When bulk CdS (phase not stated) is measured, the band gap is 2.4 eV (bulk macrocrystals). We ran PBEsol on the (11-20) surface of CdS (R3m) (d_slab = 8.2 Å) and found that its computed band gap is 1.79 eV.
We ran HSE06 on Tm2S2ICl (Pmm2) (remark: 4f levels left out) and found that its computed band gap is 3.49 eV.
When ordered Sr0.2Ca0.8O (C2/m) ((001) in-plane biaxial strain of +0.8%) is calculated with r2SCAN+D4, the computed band gap is 4.04 eV.
We ran r2SCAN+rVV10 on La6Ru2PtCl3 (C2/m) and found that its computed band gap is 0.00 eV.
When Cs3TlV2O8 (P-3m1) is calculated with HSE06, the computed band gap is 3.98 eV.
When Cu2FeCrO4 (P-3m1) is calculated with HSE06, the computed band gap is 1.75 eV.
Experimentally, Ca2PbO4 (Pbam) has a band gap of 2.94 eV (orthorhombic, powder). We ran DD-r2SCANH with spin-orbit coupling on Ca2PbO4 (Pbam) and found that its computed band gap is 3.59 eV.
When CuAu6Zn5 (Cmmm) is calculated with r2SCAN, the computed band gap is 0.00 eV.
We ran r2SCAN on Rh4CuZnGa2 (P4/mmm) and found that its computed band gap is 0.00 eV.
When CoIn24As7Te24 (P1) is calculated with HSE06, the computed band gap is 0.31 eV.
We ran BEEF-vdW on Rh3Pd5 (I-4m2) and found that its computed band gap is 0.00 eV.
When ordered InSe0.5S0.5 (P-6m2) (+2% (0001) biaxial strain, out-of-plane dimension fixed) is calculated with B3LYP, the computed band gap is 1.28 eV.